- Ga4V2O9 (gallium vanadium oxide) [No. 165]: r2SCAN+U 300 K volume 9.96 Å³/atom, theoretical density at a temperature of 300 K 5.83 g/cm^3, bulk modulus without zero-point or thermal effects 231 GPa, modulus of hydrostatic compression at a temperature of 0 K 224 GPa, modulus of hydrostatic compression at a temperature of 300 K 222 GPa, isobaric heat capacity at 300 K 285 J/(mol K)
- Mg6MnO8 (magnesium manganese oxide) [No. 225]: r2SCAN+U 300 K volume 9.91 Å³/atom, theoretical density at a temperature of 300 K 3.67 g/cm^3, bulk modulus without zero-point or thermal effects 152 GPa, modulus of hydrostatic compression at a temperature of 0 K 146 GPa, modulus of hydrostatic compression at a temperature of 300 K 144 GPa, isobaric heat capacity at 300 K 274 J/(mol K)
- Sc3VO6 [R-3]: r2SCAN+U 300 K volume 11.62 Å³/atom, theoretical density at a temperature of 300 K 4.03 g/cm^3, bulk modulus without zero-point or thermal effects 188 GPa, modulus of hydrostatic compression at a temperature of 0 K 184 GPa, modulus of hydrostatic compression at a temperature of 300 K 181 GPa, isobaric heat capacity at 300 K 192 J/(mol K)
- fluorite-type nickel disilicide (NiSi2): r2SCAN 300 K volume 13.17 Å³/atom, theoretical density at a temperature of 300 K 4.83 g/cm^3, bulk modulus without zero-point or thermal effects 162 GPa, modulus of hydrostatic compression at a temperature of 0 K 158 GPa, modulus of hydrostatic compression at a temperature of 300 K 155 GPa, isobaric heat capacity at 300 K 65.4 J/(mol K) [experiment: volume = 13.17 Å³/atom (diffraction), density = 4.89 g/cm³ (cubic)]
- C11b PdTi2: r2SCAN 300 K volume 16.09 Å³/atom, theoretical density at a temperature of 300 K 6.95 g/cm^3, bulk modulus without zero-point or thermal effects 150 GPa, modulus of hydrostatic compression at a temperature of 0 K 148 GPa, modulus of hydrostatic compression at a temperature of 300 K 144 GPa, isobaric heat capacity at 300 K 72.0 J/(mol K) [experiment: volume = 16.00 Å³/atom (diffraction)]
- Sc6MoO12 (scandium molybdenum oxide) [No. 148]: r2SCAN 300 K volume 11.42 Å³/atom, theoretical density at a temperature of 300 K 4.27 g/cm^3, bulk modulus without zero-point or thermal effects 179 GPa, modulus of hydrostatic compression at a temperature of 0 K 174 GPa, modulus of hydrostatic compression at a temperature of 300 K 172 GPa, isobaric heat capacity at 300 K 363 J/(mol K)
- Al3CuP2Se2 [No. 115]: r2SCAN 300 K volume 21.22 Å³/atom, theoretical density at a temperature of 300 K 3.56 g/cm^3, bulk modulus without zero-point or thermal effects 81 GPa, modulus of hydrostatic compression at a temperature of 0 K 80 GPa, modulus of hydrostatic compression at a temperature of 300 K 79 GPa, isobaric heat capacity at 300 K 174.4 J/(mol K)
- CaAl2O4 [P21/m]: r2SCAN 300 K volume 10.46 Å³/atom, theoretical density at a temperature of 300 K 3.58 g/cm^3, bulk modulus without zero-point or thermal effects 168 GPa, modulus of hydrostatic compression at a temperature of 0 K 162 GPa, modulus of hydrostatic compression at a temperature of 300 K 160 GPa, isobaric heat capacity at 300 K 121.8 J/(mol K) [experiment: CaAl2O4 (P21/c): volume = 12.76 Å³/atom (diffraction), density = 2.98 g/cm³ (printed as relative density), heat capacity = 118 J/(mol K) (powder, 298 K, adiabatic calorimetry)]
- LaRu2Ge2 (lanthanum ruthenium germanide) [No. 139]: r2SCAN 300 K volume 18.97 Å³/atom, theoretical density at a temperature of 300 K 8.51 g/cm^3, bulk modulus without zero-point or thermal effects 121 GPa, modulus of hydrostatic compression at a temperature of 0 K 120 GPa, modulus of hydrostatic compression at a temperature of 300 K 116 GPa, isobaric heat capacity at 300 K 120.0 J/(mol K)
- SrAlSi (strontium aluminum silicide) [No. 187]: r2SCAN 300 K volume 25.28 Å³/atom, theoretical density at a temperature of 300 K 3.12 g/cm^3, bulk modulus without zero-point or thermal effects 52 GPa, modulus of hydrostatic compression at a temperature of 0 K 51 GPa, modulus of hydrostatic compression at a temperature of 300 K 50 GPa, isobaric heat capacity at 300 K 70.2 J/(mol K)
- NiAs-type chromium monotelluride (CrTe) [No. 194]: r2SCAN 300 K volume 24.12 Å³/atom, theoretical density at a temperature of 300 K 6.18 g/cm^3, bulk modulus without zero-point or thermal effects 65 GPa, modulus of hydrostatic compression at a temperature of 0 K 64 GPa, modulus of hydrostatic compression at a temperature of 300 K 61 GPa, isobaric heat capacity at 300 K 50.2 J/(mol K) [experiment: volume = 21.31 Å³/atom (diffraction), bulk modulus = 45.2 GPa]
- tetradymite-type Bi2Te2Se [R-3m]: r2SCAN+rVV10 300 K volume 33.47 Å³/atom, theoretical density at a temperature of 300 K 7.46 g/cm^3, bulk modulus without zero-point or thermal effects 28 GPa, modulus of hydrostatic compression at a temperature of 0 K 27 GPa, modulus of hydrostatic compression at a temperature of 300 K 25 GPa, isobaric heat capacity at 300 K 124.0 J/(mol K) [experiment: density = 7.5 g/cm³ (kawazulite); Bi2Te2Se (alloy, R-3m): bulk modulus = 38.3 GPa (synchrotron powder diffraction)]
- monoclinic Cu2SiS3: r2SCAN 300 K volume 17.65 Å³/atom, theoretical density at a temperature of 300 K 3.94 g/cm^3, bulk modulus without zero-point or thermal effects 88 GPa, modulus of hydrostatic compression at a temperature of 0 K 86 GPa, modulus of hydrostatic compression at a temperature of 300 K 83 GPa, isobaric heat capacity at 300 K 132.6 J/(mol K) [experiment: density = 3.63 g/cm³ (low-temperature)]
- La2MoO6 (lanthanum molybdenum oxide) [No. 142]: r2SCAN 300 K volume 15.18 Å³/atom, theoretical density at a temperature of 300 K 5.71 g/cm^3, bulk modulus without zero-point or thermal effects 103 GPa, modulus of hydrostatic compression at a temperature of 0 K 101 GPa, modulus of hydrostatic compression at a temperature of 300 K 98 GPa, isobaric heat capacity at 300 K 180.0 J/(mol K) [experiment: La2MoO6 (I-42m): volume = 14.85 Å³/atom (diffraction)]
- FeB-type hafnium monosilicide (HfSi) [No. 62]: r2SCAN 300 K volume 17.07 Å³/atom, theoretical density at a temperature of 300 K 10.05 g/cm^3, bulk modulus without zero-point or thermal effects 158 GPa, modulus of hydrostatic compression at a temperature of 0 K 156 GPa, modulus of hydrostatic compression at a temperature of 300 K 154 GPa, isobaric heat capacity at 300 K 44.8 J/(mol K) [experiment: volume = 16.97 Å³/atom (diffraction), density = 10.27 g/cm³ (FeB type)]
- wurtzite cadmium telluride (CdTe) [No. 186]: r2SCAN+rVV10 300 K volume 34.82 Å³/atom, theoretical density at a temperature of 300 K 5.72 g/cm^3, bulk modulus without zero-point or thermal effects 42 GPa, modulus of hydrostatic compression at a temperature of 0 K 42 GPa, modulus of hydrostatic compression at a temperature of 300 K 42 GPa, isobaric heat capacity at 300 K 48.8 J/(mol K) [experiment: density = 5.9 g/cm³ (wurtzite, 300 K); CdTe (F-43m): volume = 34.01 Å³/atom (diffraction); CdTe (cubic ZnS type, F-43m): bulk modulus = 42 GPa (mean cation polyhedral modulus, equals crystal's by symmetry); CdTe (cubic, F-43m): heat capacity = 49.2 J/(mol K) (300 K)]
- α-boron (B): r2SCAN 300 K volume 7.32 Å³/atom, theoretical density at a temperature of 300 K 2.45 g/cm^3, bulk modulus without zero-point or thermal effects 214 GPa, modulus of hydrostatic compression at a temperature of 0 K 206 GPa, modulus of hydrostatic compression at a temperature of 300 K 205 GPa, isobaric heat capacity at 300 K 11.0 J/(mol K) [experiment: volume = 7.32 Å³/atom (diffraction); B (rhombohedral, R-3m): heat capacity = 11.09 J/(mol K) (293 K); B (β, R-3m): density = 2.34 g/cm³ (single crystal, 293 K), bulk modulus = 185 GPa (fit to 10 GPa, neutron diffraction)]
- Ba2ZnGe2OS6 [P-421m]: r2SCAN 300 K volume 25.38 Å³/atom, theoretical density at a temperature of 300 K 3.78 g/cm^3, bulk modulus without zero-point or thermal effects 46 GPa, modulus of hydrostatic compression at a temperature of 0 K 45 GPa, modulus of hydrostatic compression at a temperature of 300 K 44 GPa, isobaric heat capacity at 300 K 270 J/(mol K) [experiment: volume = 24.96 Å³/atom (diffraction), density = 3.85 g/cm³ (tetragonal, calculated from X-ray cell)]
- strontium dialuminate (SrAl4O7) [No. 15]: r2SCAN 300 K volume 13.20 Å³/atom, theoretical density at a temperature of 300 K 3.22 g/cm^3, bulk modulus without zero-point or thermal effects 113 GPa, modulus of hydrostatic compression at a temperature of 0 K 111 GPa, modulus of hydrostatic compression at a temperature of 300 K 110 GPa, isobaric heat capacity at 300 K 202 J/(mol K) [experiment: volume = 13.03 Å³/atom (diffraction); SrAl4O7 (β, orthorhombic, Cmme): density = 4.84 g/cm³ (single crystal, X-ray density, phase prepared at high pressure)]
- Ca3BN3 [No. 123]: r2SCAN 300 K volume 14.80 Å³/atom, theoretical density at a temperature of 300 K 2.77 g/cm^3, bulk modulus without zero-point or thermal effects 88 GPa, modulus of hydrostatic compression at a temperature of 0 K 85 GPa, modulus of hydrostatic compression at a temperature of 300 K 83 GPa, isobaric heat capacity at 300 K 135.1 J/(mol K) [experiment: volume = 14.78 Å³/atom (diffraction)]
- β-zinc diphosphide (ZnP2) [No. 14]: r2SCAN 300 K volume 19.80 Å³/atom, theoretical density at a temperature of 300 K 3.56 g/cm^3, bulk modulus without zero-point or thermal effects 76 GPa, modulus of hydrostatic compression at a temperature of 0 K 74 GPa, modulus of hydrostatic compression at a temperature of 300 K 73 GPa, isobaric heat capacity at 300 K 64.5 J/(mol K) [experiment: density = 3.55 g/cm³ (β, monoclinic), bulk modulus = 64.5 GPa (single crystal, ultrasonic velocities); ZnP2 (P43212): volume = 19.82 Å³/atom (diffraction); ZnP2 (phase not stated): heat capacity = 73.2 J/(mol K) (298 K)]
- NdIr2B2 (neodymium iridium boride) [No. 70]: r2SCAN 300 K volume 15.14 Å³/atom, theoretical density at a temperature of 300 K 12.07 g/cm^3, bulk modulus without zero-point or thermal effects 203 GPa, modulus of hydrostatic compression at a temperature of 0 K 200 GPa, modulus of hydrostatic compression at a temperature of 300 K 197 GPa, isobaric heat capacity at 300 K 105.5 J/(mol K)
- hexagonal perovskite Ta4Ba5O15: r2SCAN 300 K volume 14.56 Å³/atom, theoretical density at a temperature of 300 K 7.84 g/cm^3, bulk modulus without zero-point or thermal effects 126 GPa, modulus of hydrostatic compression at a temperature of 0 K 123 GPa, modulus of hydrostatic compression at a temperature of 300 K 120 GPa, isobaric heat capacity at 300 K 492 J/(mol K) [experiment: volume = 14.29 Å³/atom (298 K, diffraction)]
- Ga4As3P [No. 215]: r2SCAN 300 K volume 22.24 Å³/atom, theoretical density at a temperature of 300 K 4.99 g/cm^3, bulk modulus without zero-point or thermal effects 76 GPa, modulus of hydrostatic compression at a temperature of 0 K 75 GPa, modulus of hydrostatic compression at a temperature of 300 K 74 GPa, isobaric heat capacity at 300 K 184.0 J/(mol K)